Computed values

| formula | symmetry | case | measured | functional | remark | calculated band gap [eV] |
|---|---|---|---|---|---|---|
| AgPS | Pnma | - | - | HSE | - | 0.9 |
| ScInGa2N4 | P3m1 | - | - | DD-PBE0 | - | 2.3 |
| Co3Mn4Po | P4mm | - | - | r²SCAN | - | 0.0 |
| Hf2ON2 | I4/mmm | - | - | GW (G0W0@r2SCAN) | - | 3.4 |
| C3H9Cl3GaOP | Cc | - | - | r2SCAN+rVV10 | - | 5.6 |
| Zn3MgTe4 | Pm | - | Zn3MgTe4 (alloy, F-43m): band gap = 2.4 eV (UV-vis-NIR transmittance) | GGA-PBEsol | - | 1.3 |
| La2TaNbP4O24S2 | P1 | - | - | HSE | - | 4.2 |
| RhAsS | Pca21 | - | RhAsS (phase not stated): band gap = 1.2 eV | HSE | - | 1.9 |
| barite-type lead(II) sulfate | - | - | - | HSE | - | 5.6 |
| Mg(ClO3)2·6H2O | P21/c | - | - | HSE | - | 7.5 |
| Ga2Zn2S5 | P1 | - | - | r²SCAN | - | 2.2 |
| calcium metaniobate (CaNb2O6) | C2/m | (001) in-plane biaxial strain of +1%, no out-of-plane cell relaxation | - | HSE | - | 5.3 |
| Ni2PtFe3 | - | (110) film, ca. 7 Å thick, in the ordered crystal's own setting, outermost Fe sites occupied by W | - | HISS | - | 0.0 |
| elpasolite cesium sodium yttrium fluoride | Fm-3m | - | - | HSE | - | 9.3 |
| CuSbAs2 | I-42d | -3% biaxial strain in the (001) plane | - | GGA-PBEsol | - | 0.0 |
| LaAs3S6 | P21/m | - | - | HSE | - | 1.4 |
| defect chalcopyrite CdAl2Se4 | I-4 | - | band gap = 3.08 eV (13 K, optical energy gap) | evGW0@r2SCAN | - | 3.7 |
| Sr2Si5N8 | Cc | - | Sr2Si5N8 (Pmn21): optical gap = 4.4 eV (approximate, reflection spectrum) | HSE | - | 4.5 |
| La2NbAsO8 | I-4m2 | -1% biaxial strain in the (100) plane | - | GW (G0W0@HSE06) | - | 7.1 |
| ZnCoSr2O2Se2 | P3m1 | -1% strain applied along the [11-20] axis | - | PBEsol+DMFT | not the ground state | 2.1 |
| Au2BrI | P42cm | sheet, 2-layer-thick film | - | r²SCAN | - | 1.5 |
| Cs3Ge2Cl9 | P3m1 | - | - | HSE | - | 2.3 |
| IrPO4 | Cmcm | - | - | r2SCAN+rVV10 | - | 1.4 |
| GaCdZr4 | I422 | - | - | HSEsol+SOC | - | 0.0 |